Calculated properties

## Co2VTe3 (space group P21/m)
r2SCAN+rVV10 results
V-site μ_spin magnitude (incl. SOC): 1.35 μB

## half-Heusler HfPtPb
PBEsol results
incompressibility: 140 GPa

## KBePO4 (space group #33), holes in the valence band
HSE06 + SOC results
Seebeck coefficient S at T = 600 K and doping concentration 1e+18 cm⁻³: 755 μV K⁻¹
Seebeck coefficient S at T = 600 K and doping concentration 1e+19 cm⁻³: 557 μV K⁻¹
Seebeck coefficient S at T = 600 K and doping concentration 1e+20 cm⁻³: 359 μV K⁻¹
Seebeck coefficient S at T = 600 K and doping concentration 1e+21 cm⁻³: 171 μV K⁻¹

## a-Ge26Te74 (at.%)
r2SCAN+rVV10 results
remark: a learned potential made the glass
density ρ: 5.412 g/cm3
Young's modulus (Y): 20.0 GPa
average number of nearest neighbors per atom: 2.61
average bond length d_avg: 2.701 angstrom
energy of formation: 0.0724 eV atom⁻¹

## Ru-Cu-Al compound RuCuAl2 (space group #123)
r2SCAN results
net spin moment: 0.00 μ_B/atom

## zirconium tin silicide Zr6Sn2Si (space group #189)
r2SCAN results
first-neighbor distance r(Zr–Si): 2.69 angstrom
first-neighbor distance r(Zr–Sn): 2.96 angstrom

## BAl3P3As (space group #6)
HSE06 results
mean atomic volume: 18.7 Å3/atom

## alpha-OsP4
r2SCAN results
bulk-to-shear modulus ratio: 1.42
longitudinal wave speed cL: 7.15 km/s
transverse speed of sound: 4.31 km/s
average elastic wave velocity vm: 4.76 km/s
Debye temp.: 569 K
κph,min: 1.4 W/(m·K)

## magnesium cadmium selenide Mg2CdSe3 (space group #9)
a hybrid's calculation of manganese's light (HSE06 ΔSCF on r2SCAN+U's structure, scaled to measurement) results
Mn²⁺ emission energy: 2.229 eV

## C6H4CaN2O5 (space group P21/c)
r2SCAN+rVV10 results
heat of formation: -0.88 eV atom⁻¹

## calcium manganese oxide CaMn3O6 (space group #146)
PBEsol+DMFT results
maximum PM-phase persistent d-shell moment: 4.788 μB
largest equal-time local magnetic moment of any d shell: 4.809 μB

## La2GaAl2Si (space group P-6m2)
r2SCAN results
real dielectric function ε1(633 nm): 3.0
imaginary dielectric function ε2(633 nm): 18